DFT results

compound & space group & system & functional & remark & result & experimental value \\
\hline
Ag4HgGe2S7 & Cc & - & HSE06 + SOC & - & undoped Seebeck coefficient at 900 K in the density-of-states scattering model -875 uV/K & - \\
PtZn8 & I4/mmm & - & DFT-r2SCAN & - & lightness (L*) 91; a* value -1; CIELAB b* (+ yellow, − blue) 4; C* value in CIELAB color space 4 & - \\
Nb2InO6 & C2/m & - & SevenNet-0 (machine-learned potential) & - & bulk modulus B 53 GPa & - \\
InGa3AsBi3 & Amm2, no. 38 & biaxial ε_∥ = +0.5%, (001) plane & DFT (LDA) & - & calculated E_gap 0.0 eV & - \\
strontium promethium protactinium sulfide Sr2PmPaS6 & P21/c, no. 14 & - & r²SCAN+rVV10 & - & splitting of the top two valence bands 0.00 eV & - \\
SbTaO4 & I41/a & - & DFT-HSE06 & - & calculated E_gap 3.5 eV & SbTaO4 (Pna21): band gap = 3.7 eV (powder, diffuse reflectance) \\
SrGaTaO5 & C2/c & -1.5% uniaxial strain along [010] & DFT-PBEsol & - & atomic volume 14 A^3/atom & - \\
CaHP & Pnma, no. 62 & - & r²SCAN+D4 & doubtful & mean electronic dielectric constant ε_∞ 6.615; mean long-wavelength refractive index 2.572 & - \\
Bi3SbTe6 & P21/m, no. 11 & hole carriers & r²SCAN + SOC & The undoped crystal's own electrons and holes change the coefficient by 10 μV/K or more up to 10¹⁹ per cm³ at 600 K and up to 10²⁰ at 900 K, and the second set's often at heavier doping and lower temperature too. Those values, of which some even have their sign reversed, hang on the gap, and on giving electrons and holes the same relaxation time. r2SCAN usually makes a gap too narrow. HSE06 gives these bands a gap of 0.48 eV & Seebeck coefficient (1e+18 cm⁻³ doping, 300 K) 527 uV/K; Seebeck coefficient (1e+19 cm⁻³ doping, 300 K) 332 uV/K; Seebeck coefficient (1e+20 cm⁻³ doping, 300 K) 149 uV/K & - \\
LaVO4 & P21/c & V vacancy, in the growth that favours it most & r²SCAN with HSE06 band edges & - & defect formation energy of the +2 charge state for E_F at the valence band edge 0.09 eV; defect formation energy of the +1 charge state for E_F at the valence band edge 2.26 eV; defect formation energy of the 0 charge state for E_F at the valence band edge 4.58 eV; defect formation energy of the -1 charge state for E_F at the valence band edge 7.38 eV; defect formation energy of the -2 charge state for E_F at the valence band edge 10.14 eV & - \\
zinc chromium oxide ZnCrO4 & Cmcm, no. 63 & - & DFT-r2SCAN & - & mean atoms-in-molecules (AIM) charge on Zn 1.47 e; mean atoms-in-molecules (AIM) charge on Cr 2.20 e; mean atoms-in-molecules (AIM) charge on O -0.92 e & - \\
TlAs4O6Br & P6/mmm, no. 191 & - & r²SCAN+rVV10 & - & V_zz(Tl) 3.85 ×10²¹ V/m²; quadrupole asymmetry parameter for thallium 0.00; V_zz(As) -24.9 ×10²¹ V/m²; quadrupole asymmetry parameter for arsenic 0.00; absolute value of the nuclear quadrupole coupling constant of arsenic 187 MHz; highest As NQR frequency 93.6 MHz & - \\
intermetallic TiIr3Ga2 & P4/mmm, no. 123 & - & DFT-r2SCAN & - & ⟨V_Bader⟩(Ti) 9.0 Å3; ⟨V_Bader⟩(Ir) 18.9 Å3; ⟨V_Bader⟩(Ga) 9.8 Å3 & - \\
perovskite SrIrO3 & - & - & DFT-r2SCAN & - & atomic volume 12 A^3/atom & - \\
titanium tantalum nitride TiTa2N3 & P63/mmc, no. 194 & - & DFT-r2SCAN & - & highest magnetic moment on any atom 0.47 μB; μ_0M_s 0.00 T; magnitude of the spin polarisation P at the Fermi energy 0.00 %; FM stabilisation energy against the most favourable competing order -9 meV per magnetic atom & - \\
SiS2(110) covered by HfGe2(021) & - & - & r²SCAN+rVV10 & - & shortest nearest-neighbor distance across the interface 2.90 angstrom; interfacial dipole 0.33 eV & - \\
diamond-cubic Ge & - & - & r²SCAN+rVV10 & - & formation enthalpy 0.0 eV atom⁻¹ & - \\
film of MoIr on H-terminated diamond(111) & - & - & DFT-r2SCAN & - & specific interface energy γ_i 1.93 J m⁻² & - \\
Y8PtAs3Se4 & R-3m & - & DFT-r2SCAN & - & atomic volume 24 A^3/atom & - \\
TeSe2 & R-3m & - & HSE06 + SOC & - & undoped Seebeck coefficient at 300 K in the density-of-states scattering model -365 uV/K; undoped Seebeck coefficient at 600 K in the density-of-states scattering model -172 uV/K; undoped Seebeck coefficient at 900 K in the density-of-states scattering model -112 uV/K & - \\
barium zirconium titanium oxide Ba4Zr3TiO12 & P4/mmm, no. 123 & at p = 8 GPa & DFT-r2SCAN & - & lattice parameter a 4.106 angstrom; c-axis length 16.34 angstrom; density 6.408 g/cm^3; mean NN distance 2.194 angstrom; d_min(O–first shell) 1.908 angstrom; longest O bond length in the first coordination shell 2.101 angstrom & - \\
calcium palladium antimonide Ca2PdSb2 & C2/m, no. 12 & - & r²SCAN+rVV10 & - & ε_2 at 3 eV excluding the intraband (Drude) term 11; ε_2 at 5 eV excluding the intraband (Drude) term 6.9 & - \\
scandium iridium gold carbide Sc2IrAuC & P4/mmm, no. 123 & - & DFT-r2SCAN & - & DOS(E_F) 0.26 per eV per atom & - \\
intermetallic Ta6MnFe5 & Immm, no. 71 & - & DFT-r2SCAN & - & first-neighbor distance r(Ta–Fe) 2.64 angstrom; first-neighbor distance r(Ta–Mn) 2.64 angstrom & - \\
neodymium tungsten nitride NdWN3 & Pna21, no. 33 & - & HSEsol & - & density 10.02 g/cm^3; energy above the convex hull of competing phases -64 meV per atom & - \\
intermetallic TaPd5Zn4 & P4/mmm, no. 123 & - & DFT-r2SCAN & - & formation enthalpy -0.5 eV atom⁻¹ & - \\
cotunnite-type CaH2 & - & (101) surface plane, CaH termination above H & DFT-r2SCAN & - & surface energy per unit area 0.8 J m⁻² & - \\
GaSb3Se4Te2 & R3m, no. 160 & biaxial ε_∥ = +1.6%, (0001) plane & HISS & - & calculated E_gap 0.4 eV & - \\
rubidium lithium silver fluoride Rb4LiAg3F12 & Im-3m, no. 229 & - & DFT-r2SCAN & - & atomic volume 16 A^3/atom & - \\
Mg2Hg2Se3Te & P3m1, no. 156 & biaxial ε_∥ = -1%, (0001) plane & HSEsol & - & calculated E_gap 0.8 eV & - \\
FeNb3Se8S2 & Pm, no. 6 & - & r²SCAN+rVV10 & - & layer exfoliation energy 25.1 meV/Å²; E_exf per atom 65 meV per atom; single-layer electronic density of states at the Fermi energy 0.27 per eV per atom; vacuum level shift ΔE_vac across the layer 0.04 eV; net moment μ_net of the free-standing layer 2.01 μB per formula unit & - \\
Pr2Re3B6 & C2/c & - & DFT-r2SCAN & - & free-carrier plasma frequency 2.29 eV; rms electron group velocity at E_F 2.52 ×10⁵ m/s; electrical resistivity times electron MFP 25.8 ×10⁻¹⁶ Ω m²; lowest plasma frequency ω_p 1.82 eV; maximum plasma energy ħω_p 2.80 eV; product of bulk resistivity and mean free path (ρ_0λ) along the optimal axis 18.3 ×10⁻¹⁶ Ω m² & - \\